DFT results

crystal; symmetry; case; lab value; theory; theoretical band-gap energy [eV]
CsK2Cd3Sb3; No. 193; -; -; r2SCAN+rVV10; 0.52
CaCd2P2; No. 164; -; band gap 1.58 eV (powder, photoluminescence); PBE+D4; 0.87
BaReH9; No. 194; -; -; HSE06; 5.03
K2Cd(N3)4; I-4; -; -; DD-r2SCANH with spin-orbit coupling; 6.62
Sr3Sn4S7; No. 8; -; -; HSE06; 1.15
CuSeCl; No. 12; -; -; r2SCAN+rVV10; 0.00
BiNbO4; No. 15; -; BiNbO4 (phase not stated): band gap 2.6 eV; HSE06; 3.65
LiHg; Pm-3m; on the lattice of LiAg; -; LAK; 0.00
KCON; No. 167; -; -; r2SCAN; 5.35
NaTlTeO3; No. 45; -; -; r2SCAN+rVV10; 2.96
CaPb2Cl6; No. 139; -; -; HSE06; 4.44
Cs3PSe4; No. 62; -; -; HSE06; 3.01
CsCaLaTe3; No. 63; -; -; PBE; 1.65
LiB3O5; Pna21; -; -; HSE06; 9.83
La4As3Te; No. 166; -; -; r2SCAN; 0.00
Ba3PdSe5; P21/m; -; -; r2SCAN+rVV10; 0.78
InOCl; P213; -; -; HSEsol; 2.85
ordered ZrIn1.5Al1.5; No. 115; -; -; PBEsol; 0.00
TaGe3; No. 139; -; -; r2SCAN; 0.00
YGaN2; P-4m2; -1% biaxial strain in the (001) plane; -; PBE0@PBE; 2.30
LaB6; No. 221; -; -; PBE; 0.00
LaNiCu4; No. 187; -; -; r2SCAN; 0.00
Ruddlesden-Popper Sr3Fe2O6; I4/mmm; -; -; r2SCAN+U; 2.31
2H-LiTaSe2; -; -; -; HSE06 with spin-orbit coupling; 0.99